| Crystal | Symmetry | Case | Functional | Remark | Highest phonon wavenumber at q = 0 (without LO–TO splitting) [cm^-1] | experimental value |
|---|---|---|---|---|---|---|
| AlMoCo₇Ta₃ | P3m1 | - | PET-OMat-S (machine-learned potential) | without LO-TO splitting | 366 | - |
| AgTaCl6 | R-3 | +1.5% biaxial strain in the (0001) plane | r²SCAN | without LO-TO splitting | 376 | - |
| ordered Hf₀.₇₅Zr₀.₂₅O₂ | I4̄2m | +2% biaxial strain in the (001) plane | PBEsol | without LO-TO splitting | 666 | - |
| calcium iridate | P6₃22 | - | r²SCAN | has imaginary modes; without LO-TO splitting | 653 | CaIrO3 (Cmcm): highest zone-centre phonon = 712 cm⁻¹ (powder, Raman spectroscopy) |